Within PET-OMat-S (machine-learned potential), the Fe-Pt compound FePt5 [C2/m, monoclinic] is found to have a heat of formation of -0.14 eV atom⁻¹.
Within r²SCAN+rVV10, C6H2N2S2 [P-1] is found to have an E_above_hull of 402 meV atom⁻¹, a cohesive energy of 5.25 eV atom⁻¹ and a calculated density of 1.72 g cm⁻³.
Negative charge carriers (e⁻) in Ca4 S1 Se1 Te2 [P2/m, monoclinic] was studied in HSE06 + SOC, where its peak relaxation-time-normalized power factor at 300 K equals 10 ×10¹⁰ W/(m K² s), its peak relaxation-time-normalized power factor at 600 K equals 28 ×10¹⁰ W/(m K² s) and its peak relaxation-time-normalized power factor at 900 K equals 50 ×10¹⁰ W/(m K² s).
Within r2SCAN, the Ti-Mn-Co-Ga compound Ti15Mn8Co8Ga [I4mm, tetragonal] is found to have a B_0 of 169 GPa.
the Ag-Zn-Sn compound Ag6Zn5Sn [P2/m, monoclinic] was studied in r2SCAN, where its V/N equals 16.5 A^3/atom.
A Sc-for-Y substitution (site 2 of 4) in Y-Pd-Ni compound Y6PdNi [Pmc21, orthorhombic] (1 in 24) was studied in r2SCAN, where its cell length a equals 9.723 angstrom, its b lattice parameter equals 6.454 angstrom, its unit-cell parameter c equals 6.901 angstrom, its doped-site bond distance d_avg, averaged over the 2 nearest neighbours equals 2.703 angstrom and its relative variation of the volume per atom equals -0.974 %.
Ge2SeS [P21/m] was studied in HSE06 + SOC, where its undoped thermopower at 900 K with ∇T along the direction of best electrical conduction equals -373 μV/K, its Seebeck coefficient S of the undoped material at 900 K along the axis of second-highest conductivity equals -568 μV/K and its Seebeck coefficient S of the undoped material at 900 K along the principal axis of lowest conductivity equals -107 μV/K.
Within HSE06, Ba3SrTa2O9 (barium strontium tantalum oxide) [P-3m1, trigonal] (+1.2% biaxial strain in the (10-10) plane) is found to have a lowest zone-centre optic mode frequency (negative when imaginary) of -88.90 1/cm.
WPt5 [P-62m] was studied in SCAN, where its electronic density of states near the Fermi level (within about 0.2 eV) equals 1.041 states/eV per atom.
TaV2Ru3 [P4/mmm] was studied in r2SCAN, where its mean imaginary part of the interband dielectric function from 800 to 2500 nm equals 45.
A Sn-for-Bi substitution in B4 Ba1 Bi2 O10 [P21/c, monoclinic] (site 4e at 0.27 0.65 0.63) was studied in r²SCAN with HSE06 band edges, where its full width at half maximum of the emission band at 300 K for hole capture at charge -1 equals 0.69 eV.
Ga2AlN3 (gallium aluminum nitride) [P31m, trigonal] was studied in r2SCAN, where its computed bandgap energy equals 3.10 eV. As measured, Ga2AlN3 (alloy, P63mc) has a band gap of 4.09 eV (film, photoluminescence peak).
Within r²SCAN + SOC, hole transport in calcium pyrotantalate [C2/m, monoclinic] is found to have a 300 K Seebeck coefficient when doped to 1e+18 carriers per cubic centimeter of 641 μV/K, a 300 K Seebeck coefficient when doped to 1e+19 carriers per cubic centimeter of 444 μV/K, a 300 K Seebeck coefficient when doped to 1e+20 carriers per cubic centimeter of 259 μV/K and a 300 K Seebeck coefficient when doped to 1e+21 carriers per cubic centimeter of 132 μV/K.
Within Boltzmann equation in r²SCAN, with Al's mass set to 69.7, Sc3AlO6 [R-3] (temperature: 300, grain: 20, mass of: Al, mass: 69.7) is found to have a κ_l,avg (300 K, BTE, r2SCAN, mass of one element modified) of 15.23 W/(m K), a largest principal value of the r2SCAN BTE lattice thermal conductivity tensor at 300 K with the mass of one element artificially altered of 15.72 W/(m K), a minimum over directions of the lattice thermal conductivity κ_l at 300 K from r2SCAN Boltzmann transport with mass substitution on one element of 14.25 W/(m K), a r2SCAN-BTE phonon thermal conductivity anisotropy factor (highest/lowest direction) at 300 K after changing the atomic mass of one element of 1.10, a κ_lat (avg., isotopically pure, 300 K, r2SCAN-BTE, mass of one element modified) of 15.24 W/(m K) and an average phonon linewidth-to-frequency ratio at 300 K from the r2SCAN Boltzmann transport equation with the mass of one element modified of 1.32 %.
Within r²SCAN+U+rVV10, MnFeCl6 (manganese iron chloride) [C2/m, monoclinic] is found to have a manganese site moment of -3.76 μ_B and an iron site moment of 3.99 μ_B.
Within r2SCAN, monoclinic Rb2KInF6 is found to have a K NQCC (absolute value) of 0.487 MHz, a frequency of the uppermost K NQR line of 0.259 MHz, an electric field gradient V_zz at In of 0.53 ×10²¹ V/m², an asymmetry parameter of the electric field gradient at In of 0.76, an In NQCC (absolute value) of 9.91 MHz and a frequency of the uppermost In NQR line of 1.57 MHz.